Calculated properties

1. Ra2TeSe (R-3m): r2SCAN shifted to the HSE06 gap+SOC calculated absorption edge offset above Eg 0.19 eV, photon energy at which the direct absorption coefficient reaches 10 μm⁻¹ 3.26 eV, linear absorption coefficient (direct transitions, 589 nm) 0.00 per μm, ideal solar cell efficiency η (thickness L = 0.5 μm, direct absorption) 9.4 %
2. moncheite (PtTe2): SCAN+rVV10 volume per atom 24 A^3/atom; vs measured: volume 24.43 Å³/atom (diffraction)
3. rhombohedral Ca2BiSbO6 (R-3, rhombohedral): GGA-PBEsol G_VRH 59.91 GPa, Young's modulus E in the Hill approximation 155.1 GPa, elastic tensor component C11 235.7 GPa, elastic tensor component C12 108.1 GPa, elastic tensor component C13 74.59 GPa, elastic tensor component C33 169.2 GPa
4. hexagonal Sc3Ni2RuGa3 (P-62m, hexagonal): r²SCAN interband contribution to ε2 at 3 eV 16, interband contribution to ε2 at 5 eV 7.8
5. hexagonal LiCu3Zr2O6 (P63/mcm, hexagonal): r²SCAN density 5.06 g/cm3, E_hull (compound itself excluded from the hull) 61 meV atom⁻¹, atomisation energy per atom 5.74 eV atom⁻¹
6. rhombohedral NaAlSnP2 (R3m, rhombohedral): r2SCAN+rVV10 rigidity modulus 26 GPa, Young modulus 66 GPa
7. monoclinic Ca2Ag4F9 (C2/c, monoclinic): r²SCAN volume magnetization μ0M 0.053 T, spin polarization at the Fermi level -100 %
8. monoclinic CaZnAs (C2/m, monoclinic): r2SCAN+SOC (remark: The undoped crystal's own electrons and holes change the coefficient by 10 μV/K or more up to 10¹⁸ per cm³ at 600 K and up to 10¹⁹ at 900 K, and the second set's often at heavier doping and lower temperature too. Those values hang on the gap, and on giving electrons and holes the same relaxation time. r2SCAN usually makes a gap too narrow. HSE06 gives these bands a gap of 0.77 eV) ni(300 K) 1.1e+14 cm⁻³, ni(600 K) 1.4e+17 cm⁻³, ni(900 K) 2.3e+18 cm⁻³
9. monoclinic Y2V4Ga3C3 (C2/c, monoclinic): r²SCAN Y 4d electron count per atom (filled states) 2.2, V 3d electron count per atom (filled states) 3.8, centroid of the occupied V 3d PDOS (EF = 0) -2.43 eV, Ga 4s electron count per atom (filled states) 1.0, centroid of the occupied Ga 4s PDOS (EF = 0) -6.93 eV, Ga 4p electron count per atom (filled states) 2.4
10. triclinic TlAlSn2F8 (P-1, triclinic): r²SCAN ΔE_hull 20 meV atom⁻¹, atomisation energy per atom 4.42 eV atom⁻¹, density 5.32 g/cm3, DFT+SOC formation energy -2.792 eV atom⁻¹
11. Ti2AlN(10-10) deposited on Y3Ge5(010): r2SCAN+rVV10 ideal work of separation 1.51 J m⁻², shortest film–substrate distance 2.45 Å, contact potential difference V_CPD 0.05 eV
12. monoclinic SrLa3Cu4O10 (Pm, monoclinic): HSE calculated energy band gap 0.0 eV